AsMnOSc in P4/nmm, #129 by DFT-r2SCAN → bulk modulus 85 GPa
BaB5O4 in Pmn21 by DFT-PBEsol → bulk modulus 144 GPa
CuIrSi2Sr in I-4m2, #119 by DFT-r2SCAN → bulk modulus 97 GPa
F8O2V2Zn in P-1, #2 by r²SCAN+rVV10 → bulk modulus 21 GPa
HfZn2Zr9 in P4/mmm, #123 by DFT-r2SCAN → bulk modulus 96 GPa
TiZn7 in Fm-3m by DFT-r2SCAN → bulk modulus 97 GPa
CuPt2Ti in I4/mmm, #139 by DFT-r2SCAN → bulk modulus 227 GPa
AuCu3 in Pmmm by DFT-PBEsol → bulk modulus 169 GPa; vs experiment: AuCu3 (Pm-3m): bulk modulus = 152 GPa
Pb2Cu3O2(NO3)2(SeO3)2 in Cmc21 by r²SCAN+rVV10 → bulk modulus 47 GPa
MgSn3Sr in I-4m2, #119 by DFT-r2SCAN → bulk modulus 39 GPa
Mg3Ta2O8 in Cmce by DFT-r2SCAN → bulk modulus 112 GPa
F2MnO8P2V in P-1, #2 by r²SCAN+U → bulk modulus 59 GPa
Bi15Gd16O48Sb in R3, #146 by DFT-r2SCAN → bulk modulus 71 GPa
C2Sc4SeTe in P-6m2, #187 by DFT-r2SCAN → bulk modulus 115 GPa
As4PdSr3 in Immm, #71 by r²SCAN+rVV10 → bulk modulus 55 GPa
Mo3NbW in Cmcm, #63 by GAM → bulk modulus 254 GPa